First-principles data

crystal  symmetry  case  theory  Sommerfeld coefficient [mJ/(mol K²)]  expt.
RbCrTeO6  P312  -  PBEsol+DMFT  44.010  -
Nb4Pt  R-3m, no. 166  -  PBEsol+DMFT  13.925  -
VW2N3  P-62c, no. 190  -  PBEsol+DMFT  8.814  -
Ti2CrIr  P4/mmm  -  PBEsol+DMFT  7.400  -
Ir4NiSi2  R-3m, no. 166  under biaxial strain of +3% in the (0001) plane  PBEsol+DMFT  12.306  -
iron disilicide (FeSi2)  P4/mmm, no. 123  -  PBEsol+DMFT  2.655  -
FeCo2PtB2  Fmm2, no. 42  -  PBEsol+DMFT  86.22  -
TiTaO4  P2/c, no. 13  -  PBEsol+DMFT  43.086  -
Hf2VS6  R-3, no. 148  under biaxial strain of +1.5% in the (0001) plane  PBEsol+DMFT  49.149  -
Nb3W3PtAl  R3, no. 146  -  PBEsol+DMFT  24.488  -
YRu3AlSn  P63/mmc, no. 194  under biaxial strain of +3.6% in the (0001) plane  PBEsol+DMFT  24.900  -
ScCrC2  P4/nmm, no. 129  -  PBEsol+DMFT  6.760  -
CoNi4Cu5  C2/m, no. 12  -  PBEsol+DMFT  112.2  -
IrRu3  P63/mmc, no. 194  -  PBEsol+DMFT  8.328  -
Pd2CoNiSb8  P-1  -  PBEsol+DMFT  13.55  -
ZnPd5As  P4/mmm, no. 123  -  PBEsol+DMFT  4.466  -
TaMo2  Fd-3m, no. 227  -  PBEsol+DMFT  8.991  -
Zr2FeZn3  P63/mmc, no. 194  -  PBEsol+DMFT  24.762  -
TiSnSeTe3  P3m1, no. 156  -  PBEsol+DMFT  9.372  -
Ba2CuO3  Immm, no. 71  +3.6% biaxial (001) strain at constant perpendicular cell length  PBEsol+DMFT  1.926  -
HfZr2Fe2Co7  C2  -  PBEsol+DMFT  113.78  -
LaNi2Ge2  I4/mmm  -  PBEsol+DMFT  10.195  Sommerfeld coefficient = 12.4 mJ/(mol K²) (from 2.93 to 6.41 K, from the heat capacity, on a polycrystal)
Hf6NiGa2  P-62m, no. 189  -1% [0001] uniaxial strain  PBEsol+DMFT  23.067  -
LaRh2Zn5  Immm, no. 71  -  PBEsol+DMFT  8.328  -